Computed values

formula  space group  system  method  remark  result  expt.
perovskite lanthanum yttrium oxide  -  F(O), site 8d at 0.19 0.57 0.69  r2SCAN with HSE06 band edges  further charges may be stable  ZPL position for hole capture by a center of charge 0 5.33 eV; structural relaxation energy after a defect of charge 0 captures a hole 1.52 eV; mean energy of the phonons coupled to hole capture by a centre of charge 0 36 meV; classical barrier for nonradiative hole capture in charge state 0 2.38 eV; luminescence band maximum for radiative capture of a hole by the defect with charge 0 3.81 eV; emission linewidth at 300 K for hole capture by the 0 charge state 0.71 eV  -
olivine lithium cobalt phosphate  -  -  HSE  -  atomic volume 10.2 A^3/atom  volume = 10.12 Å³/atom (298 K, diffraction)
C2N2Ti3V  No. 65  -  r²SCAN  -  electron-phonon resistivity at 300 K 28.2 μΩ cm  -
Ge3N3Nb2Ti4  No. 15  -  r²SCAN  -  average atomic basin volume of titanium from Bader analysis 9.2 Å^3; average atomic basin volume of niobium from Bader analysis 13.6 Å^3; average atomic basin volume of germanium from Bader analysis 20.7 Å^3; average atomic basin volume of nitrogen from Bader analysis 11.0 Å^3  -
B4Mn2Ta  No. 71  -  r²SCAN  -  B_0 263 GPa  -
Tl3(CO3)F  P63/m  -  r2SCAN+SOC  -  valence-band spin splitting Δ_v 0.00 meV; linear spin-splitting coefficient for holes 0.00 eV Å; magnitude of the conduction-band spin splitting 0.00 meV; SOC-induced spin-splitting parameter α (conduction band) 0.00 eV Å  -
AgF5Se  No. 9  p-type carriers  r2SCAN+SOC  The holes are so heavy that they may hop rather than move in bands, which the calculation assumes  Seebeck coefficient α for a doping density of 1e+18/cm³ at 300 K 799 μV/K; Seebeck coefficient α for a doping density of 1e+19/cm³ at 300 K 601 μV/K; Seebeck coefficient α for a doping density of 1e+20/cm³ at 300 K 402 μV/K; Seebeck coefficient α for a doping density of 1e+21/cm³ at 300 K 199 μV/K  -
ordered Mg0.5Zn0.5S  No. 33  +1% biaxial strain in the (001) plane  GGA-PBEsol  -  static k value 7.9  -